cubic TiOsFeAl intermetallic (F-43m)
functional: r²SCAN
minimum optical phonon frequency ω<sub>min</sub> at the Γ point (imaginary modes negative): 191.1 cm⁻¹

rhombohedral RbRhO<sub>2</sub> (rubidium rhodium oxide) (R-3m)
functional: PBEsol
minimum optical phonon frequency ω<sub>min</sub> at the Γ point (imaginary modes negative): 99.94 cm⁻¹

orthorhombic InBPAs (Pmm2)
functional: PBEsol
minimum optical phonon frequency ω<sub>min</sub> at the Γ point (imaginary modes negative): 76.47 cm⁻¹

tetragonal Co<sub>2</sub>ZnAl<sub>3</sub> intermetallic (P4/mmm)
functional: PBEsol
minimum optical phonon frequency ω<sub>min</sub> at the Γ point (imaginary modes negative): 113.8 cm⁻¹

orthorhombic PtNO<sub>2</sub>F<sub>6</sub> (Cmmm), under 4.5 GPa pressure
functional: r2SCAN+D3(BJ)
minimum optical phonon frequency ω<sub>min</sub> at the Γ point (imaginary modes negative): -103.7 cm⁻¹

Cr2InGaO6 (Pm)
functional: PBEsol
remark: doubtful: the cells may differ in a second way, such as a distortion that only some of them made, so their differences needn't come from the stated change
minimum optical phonon frequency ω<sub>min</sub> at the Γ point (imaginary modes negative): 94.90 cm⁻¹

tetragonal ZrCoNiSi<sub>2</sub> (zirconium cobalt nickel silicide) (I-4m2)
functional: r²SCAN
minimum optical phonon frequency ω<sub>min</sub> at the Γ point (imaginary modes negative): 163.0 cm⁻¹

rhombohedral MgBeZn<sub>2</sub>S<sub>4</sub> (magnesium beryllium zinc sulfide) (R3m)
functional: PBEsol
minimum optical phonon frequency ω<sub>min</sub> at the Γ point (imaginary modes negative): 56.24 cm⁻¹
average high-frequency dielectric constant: 5.399
directionally averaged long-wavelength refractive index: 2.324
signed birefringence (n<sub>ε</sub> − n<sub>ω</sub>): -0.009

rhombohedral AgIrS<sub>2</sub> (silver iridium sulfide) (R3m)
functional: PBEsol
minimum optical phonon frequency ω<sub>min</sub> at the Γ point (imaginary modes negative): 21.94 cm⁻¹

Ti2Pt2Ni2InAl (P-4m2), +1% uniaxial strain along [001]
functional: HSE06
minimum optical phonon frequency ω<sub>min</sub> at the Γ point (imaginary modes negative): 61.07 cm⁻¹

trigonal HgGaI (mercury gallium iodide) (P3m1)
functional: r2SCAN+rVV10
minimum optical phonon frequency ω<sub>min</sub> at the Γ point (imaginary modes negative): 54.80 cm⁻¹

trigonal Hf<sub>4</sub>TiNbN<sub>6</sub> (hafnium titanium niobium nitride) (P3m1)
functional: PET-OMat-S (machine-learned potential)
minimum optical phonon frequency ω<sub>min</sub> at the Γ point (imaginary modes negative): 70.13 cm⁻¹

Ni4AuIn3 (P4/mmm)
functional: PBEsol
minimum optical phonon frequency ω<sub>min</sub> at the Γ point (imaginary modes negative): 42.09 cm⁻¹

PtIrAl2 (I-4m2)
functional: SevenNet-l3i5 (machine-learned potential)
minimum optical phonon frequency ω<sub>min</sub> at the Γ point (imaginary modes negative): 60.68 cm⁻¹

monoclinic Lu<sub>4</sub>InGaN<sub>6</sub> (lutetium indium gallium nitride) (P2/m)
functional: PET-OMat-S (machine-learned potential)
minimum optical phonon frequency ω<sub>min</sub> at the Γ point (imaginary modes negative): 15.73 cm⁻¹

delafossite CuAlO2 (R-3m), +3% biaxial strain in the (10-10) plane, other dimensions held
functional: LDA
minimum optical phonon frequency ω<sub>min</sub> at the Γ point (imaginary modes negative): 163.3 cm⁻¹
average high-frequency dielectric constant: 5.648
directionally averaged long-wavelength refractive index: 2.377
experiment: unstrained CuAlO2 (R-3m): electronic permittivity = 5.1 (single crystal, in the basal plane, fit to refractive-index dispersion from interference fringes)

monoclinic Ga<sub>4</sub>PSb<sub>3</sub> (Cm), -1.6% equibiaxial strain in (001)
functional: r²SCAN
minimum optical phonon frequency ω<sub>min</sub> at the Γ point (imaginary modes negative): 40.43 cm⁻¹

monoclinic Pb<sub>3</sub>Sn<sub>3</sub>SeS<sub>5</sub> (Cm), -1.5% equibiaxial strain in (100)
functional: PBEsol
minimum optical phonon frequency ω<sub>min</sub> at the Γ point (imaginary modes negative): 46.04 cm⁻¹

cubic TiMnCoSn intermetallic (F-43m)
functional: PBEsol
minimum optical phonon frequency ω<sub>min</sub> at the Γ point (imaginary modes negative): 226.3 cm⁻¹

A15 Nb<sub>3</sub>Au
functional: HISS
minimum optical phonon frequency ω<sub>min</sub> at the Γ point (imaginary modes negative): -45.04 cm⁻¹

monoclinic NiAl<sub>3</sub> (nickel trialuminide) (C2/m), uniaxial strain ε = +2% along [100]
functional: PBEsol
minimum optical phonon frequency ω<sub>min</sub> at the Γ point (imaginary modes negative): 80.31 cm⁻¹

ScAgGa (P-6m2), +1.5% uniaxial strain along [1-100]
functional: LDA
minimum optical phonon frequency ω<sub>min</sub> at the Γ point (imaginary modes negative): 92.96 cm⁻¹

tetragonal Rh<sub>2</sub>PdZn<sub>3</sub> intermetallic (P4/mmm), -0.5% equibiaxial strain in (100)
functional: PBEsol
minimum optical phonon frequency ω<sub>min</sub> at the Γ point (imaginary modes negative): 108.3 cm⁻¹

triclinic C<sub>2</sub>BrNO (P-1)
functional: r2SCAN+D3(BJ)
minimum optical phonon frequency ω<sub>min</sub> at the Γ point (imaginary modes negative): 37.10 cm⁻¹